| crystal | symmetry | theory | result | measured |
|---|---|---|---|---|
| Fe3RhAs4 | Pm | r2SCAN | largest spin magnetic moment in an atom-centered sphere 2.40 μ_B | - |
| YSc7 | Fm-3m | r2SCAN | largest spin magnetic moment in an atom-centered sphere 0.58 μ_B | - |
| TiCo3Al2 | Cmmm | r2SCAN | largest spin magnetic moment in an atom-centered sphere 0.94 μ_B | - |
| Sr6Ti3MoO14 | Pmm2 | r²SCAN+U | largest spin magnetic moment in an atom-centered sphere 0.99 μ_B | - |
| K2PuI4Br2 | C2/m | r²SCAN+U | largest spin magnetic moment in an atom-centered sphere 4.18 μ_B | - |
| Zr2VZn | P4/mmm | r2SCAN | largest spin magnetic moment in an atom-centered sphere 2.39 μ_B | - |
| Sc6GaSi2 | Immm | r2SCAN | largest spin magnetic moment in an atom-centered sphere 0.16 μ_B | - |
| BaYZn3CoO7 | Cmc21 | r²SCAN+U | largest spin magnetic moment in an atom-centered sphere 2.82 μ_B; energy change from the most favourable altermagnetic order to the most favourable competing order -5.8 meV per magnetic atom | - |
| Gd3ZnO | Pm-3m | r2SCAN | largest spin magnetic moment in an atom-centered sphere 7.04 μ_B | - |
| CaYMo2O8 | I-4 | r²SCAN+U | largest spin magnetic moment in an atom-centered sphere 0.46 μ_B | - |
| TaCrP4 | Cm | r2SCAN | largest spin magnetic moment in an atom-centered sphere 1.53 μ_B | - |
| double perovskite Ba2YOsO6 | - | r2SCAN | largest spin magnetic moment in an atom-centered sphere 1.34 μ_B | ordered moment 1.65 μB (for Os, at 3.5 K, by neutron diffraction, on a powder) |
| LaY12In3 | P4/mmm | r2SCAN | largest spin magnetic moment in an atom-centered sphere 0.49 μ_B | - |
| HfTaZn4 | F-43m | r2SCAN | largest spin magnetic moment in an atom-centered sphere 0.66 μ_B | - |
| CsGd2CuSe3S | Cmcm | r²SCAN+rVV10 | largest spin magnetic moment in an atom-centered sphere 6.96 μ_B; energy change from the most favourable altermagnetic order to the most favourable competing order -3.5 meV per magnetic atom | - |
| Y2CrPt3Si4 | P-4m2 | r2SCAN | largest spin magnetic moment in an atom-centered sphere 2.73 μ_B | - |